First-principles data

We ran r2SCAN+rVV10 on K₂LaInBr₆ (#14) and found that its shortest La–Br bond length is 2.93 Å, its shortest In–Br bond length is 3.20 Å and its shortest K–Br bond length is 3.26 Å.
When CuMg6ZnO8 (P4/mmm) is calculated with r²SCAN, the slope of ln(magnetic moment) vs. ln(volume) is 0.28 and the inverse volume compressibility is 174 GPa.
When a P(Se) center (next to 1 Rh and 2 Sb) in a sheet of RhSbSe₄ (1 in 24) is calculated with GGA-PBEsol, the energy of substitution is 1.4 eV.
When amorphous Fe–Co–Mo–Ta (42 at.% Fe, 31 at.% Co, 15 at.% Mo and 12 at.% Ta) is calculated with r²SCAN (remark: a learned potential made the glass), the density is 10.020 g/cm3, the mean coordination number ⟨r⟩ is 12.625, the mean nearest-neighbour bond distance is 2.650 Å and the formation energy is 0.155 eV atom⁻¹.
When the Li₃Ga₂(0001) surface (#166) (Li termination above Ga) is calculated with r²SCAN, the workfunction is 2.4 eV.
When GaVO4 (Pnc2) is calculated with r²SCAN (remark: signs depend on the cell's orientation), the electronic part of the linear electro-optic coefficient r42 is 1.94 pm/V, the electronic part of the linear electro-optic coefficient r33 is 3.22 pm/V, the electronic part of the linear electro-optic coefficient r51 is 1.34 pm/V, the electronic part of the linear electro-optic coefficient r23 is 1.54 pm/V and the electronic part of the linear electro-optic coefficient r13 is 1.15 pm/V.
When In₂GaN₃ (#36) is calculated with GGA-PBEsol, the lowest ω_opt(Γ) (< 0 if imaginary) is 68.27 1/cm, the average lattice thermal conductivity at room temperature is 52.62 W/mK and the isotropic average of the lattice thermal conductivity tensor at room temperature in the absence of isotopic disorder is 54.12 W/mK.
When Mg₂Pd₂Ga (#71) is calculated with HSE, the lowest ω_opt(Γ) (< 0 if imaginary) is 74.01 1/cm.
When the Y₄GaCBi(010) surface (#63) (Y termination above Y and Bi) is calculated with r²SCAN, the outward relaxation of surface Y atoms relative to the slab center is -0.21 Å.
When amorphous SnMgGaOx (Sn:Mg:Ga = 76:18:6) is calculated with r2SCAN+rVV10 (remark: a learned potential made the glass), the density is 6.07 g/cm3.
We ran WC on CuNbO₃ (#14) (-2% biaxial strain in the (001) plane) and found that its calculated min. direct gap is 0.791 eV. In the lab, unstrained CuNbO3 (C2/m) shows a smallest direct gap of 2.09 eV (powder, diffuse reflectance).
We ran LAK on ZnPdNiIn (#216) and found that its DOS near EF (about ±0.2 eV) is 0.473 states/eV per atom and its average Fermi velocity is 7.536 10⁵ m/s.
When Hf₁₃Ge₂N₁₂ (#166) is calculated with r²SCAN, the K0 is 241 GPa.
We ran HSEsol on CuMnO₂ (#2) (+2% biaxial strain in the (001) plane) and found that its calculated band gap Eg is 1.9 eV.
When TaCrIr₂ (#139) is calculated with r²SCAN, the Fermi-level density of states is 0.68 per eV per atom.
When Ta₃ZrW₂ (#123) is calculated with PET-OMAD-S (machine-learned potential) (remark: without LO-TO splitting), the highest phonon wavenumber at q = 0 (without LO–TO splitting) is 181 1/cm.
We ran HSE on CaFeO₄ (#88) and found that its lowest ω_opt(Γ) (< 0 if imaginary) is 120.0 1/cm.
When Ca₂MnBiO₆ (#12) (-2.4% uniaxial strain along [010], other dimensions held) is calculated with r²SCAN, the DOS near EF (about ±0.2 eV) is 0.178 states/eV per atom, the spin polarization around the Fermi energy is 4.24 %, the maximum site-projected spin moment is 2.909 μB, the E_strain is 6.222 meV atom⁻¹ and the uniaxial normal stress (compression negative) is -6.342 GPa.
We ran HSE on ordered Ba₁.₅Sr₀.₅SnO₄ (#8) and found that its calculated band gap Eg is 4.4 eV.
We ran GGA-PBEsol on ordered LiIn₀.₅Al₀.₅Se₂ (#82) and found that its lowest ω_opt(Γ) (< 0 if imaginary) is 63.88 1/cm, its average ε∞ is 5.607, its average lattice thermal conductivity at room temperature is 5.527 W/mK, its lattice contribution to the thermal conductivity normal to the c axis at room temperature is 4.901 W/mK, its c-axis phonon thermal conductivity κph at room temperature is 6.780 W/mK and its isotropic average of the lattice thermal conductivity tensor at room temperature in the absence of isotopic disorder is 5.652 W/mK.
When Ag₈CuIn₃ (#156) is calculated with HISS, the DOS near EF (about ±0.4 eV) is 0.218 states/eV per atom.
When Zr₂As (#62) is calculated with r²SCAN, the interband part of Im ε(ω) at a photon energy of 0.5 eV is 47, the interband part of Im ε(ω) at a photon energy of 0.75 eV is 46, the interband part of Im ε(ω) at a photon energy of 1 eV is 36, the interband part of Im ε(ω) at a photon energy of 1.25 eV is 29, the interband part of Im ε(ω) at a photon energy of 1.5 eV is 27 and the interband part of Im ε(ω) at a photon energy of 2 eV is 19.
We ran GGA-PBEsol on Hg2SiTe4 (I-42m) (remark: without LO-TO splitting) and found that its highest phonon wavenumber at q = 0 (without LO–TO splitting) is 354 1/cm.
When Sc₂TiN₂ (#166) is calculated with PBEsol+DMFT, the largest lasting magnetic moment of any d shell in the paramagnetic regime is 0.065 μB, the instantaneous d-shell moment (maximum over sites) is 1.418 μB and the quasiparticle mass renormalisation is 1.039.